First-principles data

crystal  space group  case  functional  remark  result  experiment
CuAuO2  R-3m  -  r2SCAN  -  states at the Fermi level 0.18 per eV per atom  -
Co3YB2  P6/mmm  -  LDA  -  volume 10.2 Å³ per atom  volume = 11.11 Å³/atom (diffraction)
Ba9Te2Se  C2/m  -  AM05  doubtful: it includes the strain energy of another functional's geometry  energy of formation -0.81 eV per atom  -
tellurium  Pm-3m  1.5 GPa  LDA (VWN)  -  density of states within about 0.2 eV of the Fermi level 0.542 states/eV per atom; mean Fermi velocity 16.19 10⁵ m/s; Drude plasma energy (mean over directions) 11.14 eV; resistivity times mean free path, ρλ (mean over directions) 6.429 10⁻¹⁶ Ω m²  -
VTa2S6  C2/m  -  r²SCAN+rVV10  -  states at the Fermi level per eV per atom of its element (Ta 5d) 0.28; states at the Fermi level per eV per atom of its element (V 3d) 1.37; states at the Fermi level per eV per atom of its element (S 3p) 0.090  -
MgFe2Ni3Sb3  P3m1  -  r2SCAN  -  energy of formation -0.20 eV per atom  -
BeThN2  Pnma  -  r2SCAN  -  density 9.26 g/cm³; cohesive energy 6.19 eV/atom  BeThN2 (hexagonal): density = 9.464 g/cm³ (X-ray density)
Ga4Fe2Zr3  C2/m  -  r2SCAN  -  elastic constant (C44) 72.6 GPa; elastic constant (C55) 44.1 GPa; elastic constant (C66) 95.5 GPa; elastic constant (C15) -12.6 GPa; elastic constant (C25) 18.3 GPa; elastic constant (C35) -32.4 GPa  -
Na3AuO3  P42/mnm  -  r2SCAN  -  energy of formation -1.21 eV per atom  -
Ta2Sr4O9  P-3c1  -  r2SCAN  -  gap slope with pressure 33.6 meV/GPa; computed gap slope with log volume -3.48 eV; computed least direct gap slope with log volume -3.48 eV; hydrostatic bulk modulus 104 GPa  -
ZnCu4La2Si3  P-4m2  -  r2SCAN  -  absorption of a small sphere in water (400 to 700 nm) 18 μm²/μm³; absorption of a small sphere in water (700 to 1350 nm) 7.6 μm²/μm³  -
Ca10P6O24Se  P-3  300 K  r2SCAN  -  lattice thermal conductivity in 100 nm grains 1.2 W/(m K); isochoric heat capacity 2.23 MJ/(m³ K)  -